Calculated properties

Crystal	Symmetry	System	Method	Remark	Result	lab value
ZrRuCoGa	P4/nmm	-	OFR2	doubtful: it includes the strain energy of another functional's geometry	energy difference ΔE with respect to the F-43m ordered configuration -15.54 meV/atom	-
ErPt3	Pm-3m	-	RPBE	-	ΔEf -1.02 eV/atom	formation enthalpy -370 kJ/mol, or -0.97 eV per atom (by direct synthesis calorimetry)
K2NaInI4	No. 10	-	r2SCAN+rVV10	-	harmonic mean of the directional hole effective masses 1.128 m0	-
BaCu2Sb2	No. 139	-	r2SCAN	-	plasma energy 3.70 eV; square root of the mean-square Fermi velocity 7.34 ×10⁵ m/s; bulk resistivity × electron mean free path 29.4 ×10⁻¹⁶ Ω m²; minimum plasma frequency 1.61 eV; largest principal value of ωp 4.39 eV; ρ0λ along the best axis 21.6 ×10⁻¹⁶ Ω m²	-
zinc-blende HgSe	F-43m	-	r2SCAN+D3	-	bulk modulus B 53 GPa	bulk modulus 53.8 GPa
La4As3	I-43d	-	r2SCAN+rVV10	-	absorption cross section per unit volume of a small sphere in water from 400 to 700 nm 14 μm²/μm³; absorption cross section per unit volume of a small sphere in water from 700 to 1350 nm 10 μm²/μm³	-
Rh2CuAl2	No. 156	-	PET-OMat-S (machine-learned potential)	-	ΔEf -0.51 eV/atom	-
BaSrSH2	C2/m	-	PBEsol	-	longitudinal wave speed cL in a polycrystal 4.347 km/s; vt (polycrystal) 2.490 km/s; ΘD (elastic) 291.3 K	-
CaCu3Cr2Sb2O12	No. 201	-	r2SCAN+U	-	(Vxx − Vyy)/Vzz at the Cr site 0.00; size of the Cr NMR quadrupolar coupling CQ 2.88 MHz; Cr NQR frequency ν_NQR (highest line) 1.44 MHz; electric field gradient Vzz at Sb -1.57 ×10²¹ V/m²; (Vxx − Vyy)/Vzz at the Sb site 0.00; size of the Sb NMR quadrupolar coupling CQ 20.6 MHz	-
Cu2HgSnTe4	No. 121	F(Te) center, in the growth that favours it most	r2SCAN+rVV10 with HSE06 band edges	further charges may be stable	formation energy (charge +1, Fermi level at VBM) 1.45 eV; formation energy (charge -1, Fermi level at VBM) 2.14 eV	-
molybdenum(III) oxide	No. 167	(0001) surface, on: cation	r2SCAN+U	-	energy change upon CO adsorption on a metal or metalloid ion -0.63 eV; energy change upon H2O adsorption on a metal or metalloid ion -0.89 eV; adsorption energy difference (CO minus H2O) at a metal or metalloid cation site 0.26 eV	-
Sr2RhZn3	No. 25	-	r2SCAN	-	imaginary part of the interband dielectric function at 0.5 eV 50; imaginary part of the interband dielectric function at 0.75 eV 47; imaginary part of the interband dielectric function at 1 eV 32; imaginary part of the interband dielectric function at 1.25 eV 18; imaginary part of the interband dielectric function at 1.5 eV 15; imaginary part of the interband dielectric function at 2 eV 13	-
K3SnTe3	No. 14	-	r2SCAN+SOC	-	spin-orbit-induced spin splitting in the valence band 0.00 meV; α (VB spin splitting) 0.00 eV Å; conduction-electron spin splitting 0.00 meV; spin-splitting coefficient αCB 0.00 eV Å	-
BaSb2F8	No. 12	-	r2SCAN+rVV10 shifted to the HSE06 gap	-	refractive index in the long-wavelength limit 1.68; electronic part of the relative permittivity (εel) 2.84; n at 589 nm 1.71; long-wavelength birefringence 0.080; birefringence (λ = 589 nm) 0.088; Abbe number Vd 42	-
zircon-type yttrium orthovanadate	-	-	PBEsol	-	lowest q = 0 optical phonon frequency ν_opt (minus sign if imaginary) 88.92 1/cm; one-third of the trace of the high-frequency dielectric tensor 4.302; polarization-averaged long-wavelength refractive index 2.074; birefringence (ne − no) 0.209	refractive index 2.1 (tetragonal, single crystal, average index), size of the birefringence 0.23 (tetragonal, single crystal, at 589 nm)
rhombohedral bismuth triiodide	-	La(Bi) center	r2SCAN+rVV10 with HSE06 band edges	further charges may be stable	luminescence band width at room temperature for capture of a hole by the defect with charge -2 0.37 eV	-
Ge4SeS3	P-1	Na on Ge's site	a hydrogen-like model (on r2SCAN+rVV10's band mass)	a hydrogen-like estimate	acceptor charge transition level referenced to the VBM 0.04 eV; depth ΔE of the deepest defect level from the closer of Ec and Ev 0.04 eV	-
RaMg3Pb2	No. 12	-	r2SCAN	-	Fermi-level DOS including spin-orbit effects 0.34 per eV per atom	-
ScB2C2	No. 55	-	r2SCAN+SOC	The undoped crystal's own electrons and holes change the coefficient by 10 μV/K or more up to 10²¹ per cm³ at 300 K, up to 10²¹ at 600 K and up to 10²¹ at 900 K, and the second set's often at heavier doping and lower temperature too. Those values, of which some even have their sign reversed, hang on the overlap, and on giving electrons and holes the same relaxation time. r2SCAN can close a real gap	undoped Seebeck coefficient α at room temperature (scattering rate ∝ DOS) 1 uV/K; undoped Seebeck coefficient α at 600 K (scattering rate ∝ DOS) 2 uV/K	-
MgSb2O4	P42/mbc	Sb on Mg's site	r2SCAN with HSE06 band edges	-	transition level ε(+3/+1) measured from the VBM 1.79 eV; transition level ε(+3/+1) measured down from the CBM 1.63 eV; transition level ε(+1/-1) measured from the VBM 2.85 eV; transition level ε(+1/-1) measured down from the CBM 0.57 eV	-
PbGaBrCl4	No. 12	-	r2SCAN+rVV10	-	electric field gradient Vzz at Pb 23.6 ×10²¹ V/m²; (Vxx − Vyy)/Vzz at the Pb site 0.73; electric field gradient Vzz at Ga -2.25 ×10²¹ V/m²; (Vxx − Vyy)/Vzz at the Ga site 0.36; size of the Ga NMR quadrupolar coupling CQ 9.29 MHz; Ga NQR frequency ν_NQR (highest line) 4.74 MHz	-
SrPd2Ag3	No. 191	-	r2SCAN	-	reflectivity for light of wavelength 450 nm 41 %; reflectivity for light of wavelength 550 nm 51 %; reflectivity for light of wavelength 633 nm 55 %; reflectivity for light of wavelength 650 nm 57 %	-
Sc6Sn2CO	Fm-3m	-	r2SCAN	-	shear modulus 73.8 GPa; Young's modulus of elasticity 180 GPa; Poisson's ratio 0.22; calculated density 4.95 g/cm^3; bulk modulus of elasticity 106 GPa; universal anisotropy index A^U 0.00	-
demicheleite-(Cl) (bismuth sulfochloride)	-	-	vdW-DF-C09	-	average electron effective mass 0.99 m0	-
AgInGa4Te8	No. 5	-	r2SCAN+SOC	The undoped crystal's own electrons and holes change the coefficient by 10 μV/K or more up to 10¹⁸ per cm³ at 600 K and up to 10¹⁹ at 900 K, and the second set's often at heavier doping and lower temperature too. Those values, of which some even have their sign reversed, hang on the gap, and on giving electrons and holes the same relaxation time. r2SCAN usually makes a gap too narrow. HSE06 gives these bands a gap of 0.75 eV	intrinsic electrical conductivity divided by the relaxation time at room temperature 0.00026 ×10¹⁸ per Ω m s; intrinsic electrical conductivity divided by the relaxation time at 600 K 0.054 ×10¹⁸ per Ω m s; intrinsic electrical conductivity divided by the relaxation time at 900 K 0.43 ×10¹⁸ per Ω m s	-
C13H13ClN4O7	P-1	-	r2SCAN+rVV10	-	ΔE_hull 486 meV/atom; cohesive energy Ec 4.67 eV/atom; calculated density 1.68 g/cm^3	-
ordered Cs0.75Na0.25Pb	No. 63	-	r2SCAN	-	bulk-to-shear modulus ratio 1.96; longitudinal sound velocity 1.84 km/s; speed of sound (transverse waves) 1.01 km/s; mean acoustic wave velocity 1.13 km/s; ΘD 94 K; minimum phonon thermal conductivity 0.17 W m⁻¹ K⁻¹	-
Ca8In3	No. 2	-	r2SCAN	-	calcium 3d density of states at the Fermi energy per eV per calcium atom 0.27; indium 5s density of states at the Fermi energy per eV per indium atom 0.003; indium 5p density of states at the Fermi energy per eV per indium atom 0.16	-
orthorhombic yttrium indium oxide	-	+3% biaxial strain in the (001) plane, other dimensions held	PBEsol	without LO-TO splitting	maximum zone-center phonon frequency (no LO-TO splitting) 563 1/cm	unstrained YInO3 (P63cm): highest zone-centre phonon 611 cm⁻¹ (powder, 295 K, Raman)
Co3Ir	No. 139	-	r2SCAN	-	cobalt 3d density of states at the Fermi energy per eV per cobalt atom 0.69; iridium 5d density of states at the Fermi energy per eV per iridium atom 0.53	-
Hg3OCl4	No. 198	-	r2SCAN+rVV10	-	magnetization M 0.00 Bohr magnetons per atom	-
C4H4N6O4	No. 14	-	HSE06	-	calculated lowest direct bandgap 2.63 eV; calculated band gap with SOC 2.58 eV	-